r²SCAN predicts that the 119Sn Mössbauer spectrum of Ba2Zn4Al3Sn (P-4m2) has an isomer shift (IS) at the Sn site relative to CaSnO3 or SnO2 of 2.03 mm/s, a quadrupole splitting ΔE_Q of Sn of 1.17 mm/s, a V_zz(Sn) of -14.1 ×10²¹ V/m² and an EFG asymmetry (Sn) of 0.00.
r²SCAN gives KYbSiS4 (P2_1) (remark: may be too low, without LO-TO splitting) a maximum phonon frequency of 561 cm⁻¹.
r²SCAN gives an YPb2 contact on SiGe(110) an interfacial energy of 0.25 J/m².
r²SCAN+rVV10 with HSE06 band edges predicts that R-3m NaTmS2(10-14) on F-43m InP(110) (remark: 4f levels left out) has an E_v(NaTmS2) - E_v(InP) of -1.24 eV and an E_c(NaTmS2) - E_c(InP) of 0.546 eV.
HSE06 gives CsCrSe3 (P-1) a calculated lowest direct bandgap of 0.88 eV.
r²SCAN gives BaAgGe2 (Cmcm) a number of 5p electrons per barium atom in filled states of 6.0, a barycentre of the filled part of the Ba 5p band referenced to the Fermi energy of -13.48 eV, a number of 4d electrons per silver atom in filled states of 9.7, a barycentre of the filled part of the Ag 4d band referenced to the Fermi energy of -5.14 eV, a number of 4s electrons per germanium atom in filled states of 1.6 and a barycentre of the filled part of the Ge 4s band referenced to the Fermi energy of -8.16 eV.
r²SCAN gives the (01-18) facet of LuTaRu4Sn2 (R-3m) a vacuum work function of 4.23 eV.
HSE06 gives C6H9BBr3P (P2_1/c) a calculated band gap E_g of 5.00 eV.
HSE06 gives Li2CdMnF6 (R3) a calculated band gap E_g of 4.16 eV.
r²SCAN predicts that α-alane has a mean atomic volume of 8.3 Å³ per atom. Experimentally, AlH3 (Pnnm) has a volume of 9.52 Å³/atom (293 K, diffraction).
HSE06 predicts that the P_{N} defect in MgCN2 (magnesium cyanamide) (P6_3/mmc) has a (+/0) defect level above the top of the valence band of 0.62 eV and a (+/0) defect level below the bottom of the conduction band of 4.35 eV.
r²SCAN with HSE06 band edges predicts that the As_{Al} defect in WZ aluminum arsenide (remark: further charges may be stable) has a (2+/+) defect level above the top of the valence band of 0.46 eV, a (2+/+) defect level below the bottom of the conduction band of 1.93 eV, a (+/0) defect level above the top of the valence band of 0.94 eV, a (+/0) defect level below the bottom of the conduction band of 1.46 eV, a (0/2-) defect level above the top of the valence band of 2.16 eV and a (0/2-) defect level below the bottom of the conduction band of 0.23 eV.
r²SCAN predicts that V2RhIrGe2 (Pm) has a closest Rh–Ge contact distance of 2.48 Å, a closest Ir–Ge contact distance of 2.50 Å and a closest V–Rh contact distance of 2.50 Å.
r²SCAN predicts that CaFeB4 (Pbam) has a shortest B–B bond length of 1.70 Å, a closest Fe–B contact distance of 2.21 Å and a closest Ca–B contact distance of 2.57 Å.
r²SCAN predicts that Sc2RuZn3 (R-3m) has a product of resistivity and electron mean free path along the least favourable axis of 16.0 ×10⁻¹⁶ Ω m².
HSE06 gives Cu2GaAlTe4 (I-4) a calculated band gap E_g of 1.57 eV. In the lab, Cu2GaAlTe4 (alloy, I-42d) shows a band gap of 1.45 eV (nanostructure).